First-principles data

When NbW (space group #129) (2/2 superlattice) is calculated with DFT-PBEsol, the computed band gap is 0.00 eV.
When CrRe2O9 (space group #123) is calculated with SCAN, the computed band gap is 0.00 eV.
We ran r2SCAN+rVV10 on Hf2NF2 (space group #164) and found that its computed band gap is 0.00 eV.
When the (111) surface of Cu2O (space group Pn-3m) (9.8 Å film) is calculated with PBE+D3, the computed band gap is 0.55 eV. In experiments on bulk Cu2O (Pn-3m), the band gap is 2.1 eV (298 K).
We ran HSE06@PBE on ZnO (space group #216) (pressurized to 5 GPa) and found that its computed band gap is 2.54 eV. In the lab, ZnO (zinc blende, F-43m) at ambient pressure shows a band gap of 3.27 eV.
When L21 ScPd2Ga is calculated with DFT-PBEsol, the computed band gap is 0.00 eV.
When TaVN2 (space group #187) is calculated with DFT (r2SCAN), the computed band gap is 0.00 eV.
We ran HSE06+D3 on HfSe3 (space group #11) and found that its computed band gap is 0.64 eV. Experiment gives HfSe3 (P21/m) an optical gap of 1.02 eV (ZrSe3 type, diffuse reflectance spectroscopy).
When Rb3BN2 (space group #15) is calculated with r2SCAN+rVV10, the computed band gap is 1.97 eV.
When genthelvite (Zn4Be3Si3O12S) is calculated with hybrid DFT (HSE06), the computed band gap is 5.84 eV.
When Sr2GaSbO6 (space group #146) is calculated with hybrid DFT (HSE06), the computed band gap is 4.86 eV. As measured, Sr2GaSbO6 (B-site ordered tetragonal double perovskite, I4/m) has a band gap of 3.83 eV (powder, 300 K, diffuse reflectance).
When BiBAsO3(BO3) (space group R3) is calculated with hybrid DFT (HSE06), the computed band gap is 5.02 eV.
When CdP2 (space group #98) is calculated with hybrid DFT (HSE06), the computed band gap is 1.39 eV. Measurements on CdP2 (P43212) find a band gap of 2.02 eV (single crystal, 293 K).
When K2Si2O5 (space group Aea2) is calculated with DFT (r2SCAN), the computed band gap is 4.87 eV.
When TlTaTe2 (space group #187) is calculated with DFT (r2SCAN), the computed band gap is 0.00 eV.
When MgCdS2 (space group #156) (under uniaxial strain of +3% in the [0001] direction, other dimensions fixed) is calculated with PBE+D3(BJ), the computed band gap is 1.86 eV.
We ran GW (G₀W₀@PBE) on rock-salt CsI and found that its computed band gap is 6.18 eV. Experiment gives CsI (B2 (CsCl-type), Pm-3m) a band gap of 6.3 eV.
When LiAgF (space group C2/m) (2 + 2 superlattice) is calculated with SCAN, the computed band gap is 0.00 eV.
We ran DFT (r2SCAN) on Sr2Os3B5 (space group #5) and found that its computed band gap is 0.00 eV.
We ran hybrid DFT (HSE06) on LaWN3 (space group #20) and found that its computed band gap is 2.49 eV. When LaWN3 (R3c) is measured, the band gap is 1.2 eV (powder).
We ran DFT-PBE on NbV6Sb (space group #25) and found that its computed band gap is 0.00 eV.
When K3LiF4 (space group #221) is calculated with HSE06@PBE, the computed band gap is 7.89 eV.
We ran rSCAN on HgZn2SeTe2 (space group #119) and found that its computed band gap is 0.67 eV.
We ran hybrid DFT (HSE06) on NbOF3 (space group C2) and found that its computed band gap is 5.67 eV.
We ran DFT-PBE on Cr3Mo (space group #225) and found that its computed band gap is 0.00 eV.
When LuBi2O4Br (space group #123) is calculated with HSE06@PBE, the computed band gap is 2.29 eV.
When Li17PO7 (space group I4mm) is calculated with hybrid DFT (HSE06), the computed band gap is 2.79 eV.
We ran DFT (r2SCAN) on Li6BN3 (space group #47) and found that its computed band gap is 0.57 eV.
When HfGeO4 (space group I41/a) is calculated with hybrid DFT (HSE06), the computed band gap is 6.18 eV.
When Ba3AsAt3 (space group I4132) is calculated with hybrid DFT (HSE06), the computed band gap is 2.21 eV.
When NaNCO (space group #160) (-1% equibiaxial strain in (0001)) is calculated with HSE06@PBE, the computed band gap is 5.96 eV.
When Al2NP (space group #160) (+2% equibiaxial strain in (0001)) is calculated with HSE03, the computed band gap is 0.20 eV.